Q: What does r2SCAN give for ScIn2Ga2N5 (R3m)?
A: The electron effective mass is 0.17 mₑ.

Q: What does r2SCAN give for a randomly mixed alloy of Al₃.₇₅Co₀.₂₅C₃ (R3̄m)?
A: The mean atomic volume is 11.4 Å³/atom.

Task: estimate the r2SCAN result for tetragonal NiFe₂P (I4̄).
Answer: elastic stiffness C16 8.8 GPa

Task: estimate the r2SCAN+rVV10 result for CsCuTeBr6 (C2).
Answer: electron DOS effective mass 9.2 mₑ, conduction band effective density of states N_c at 300 K 7.1e+20 cm⁻³, spacing of the two lowest CBs 0.15 eV, m_h* 22 mₑ, valence-band density-of-states effective mass 17 mₑ and hole effective density of states (Nv) at 300 K 1.7e+21 cm⁻³

Q: What does r2SCAN give for cubic Ir₄MgLa (F4̄3m)?
A: The V_zz at the La nucleus is 0.00 ×10²¹ V/m² and the V_zz at the Mg nucleus is 0.00 ×10²¹ V/m².

Task: estimate the r2SCAN result for tetragonal HfZnN₂ (I4₁/amd).
Answer: energy above the hull (EAH) 64 meV atom⁻¹, cohesive energy (E_coh) 5.46 eV atom⁻¹, density ρ 9.95 g/cc and formation energy E_f calculated with spin–orbit coupling (SOC) -1.108 eV atom⁻¹

Q: What does r2SCAN give for monoclinic RhCa₃C₄ (C2/m)?
A: The unscreened Drude ħω_p is 2.53 eV, the lowest bare plasma energy over all polarisations is 2.27 eV, the lowest volume plasmon energy E_p is 11.29 eV, the total solar absorptance of an opaque surface is 69 %, the luminous transmittance of a 10 nm thick film is 53 % and the spectral extent of optical hyperbolicity is 0.00 eV.

Q: What does r2SCAN+rVV10 give for orthorhombic HgBiCsTe₃ (Cmcm)?
A: The a-axis hole effective mass is 0.34 mₑ, the hole effective mass along b is 0.91 mₑ and the effective hole mass along the crystallographic c axis is 1.2 mₑ.

In the lab, Ir3Hf (Pm-3m) at ambient pressure shows a volume of 15.23 Å³/atom (diffraction).
Q: What does LDA give for Cu3Au-type Ir₃Hf (under 2 GPa)?
A: The mean atomic volume is 14.7 Å³/atom.

Task: estimate the r2SCAN+U result for tetragonal IrFeO₄ (I4₁md).
Answer: mean atomic volume 10.6 Å³/atom

Q: What does HISS+SOC give for tetragonal Ga₂Ir₄Ca₄SiGe (I4mm)?
A: The theoretical bandgap energy is 0.00 eV.

Task: estimate the r2SCAN result for trigonal Nb₂C (P3̄m1) (-1% biaxial strain parallel to (112̄0)).
Answer: mean atomic volume 13.9 Å³/atom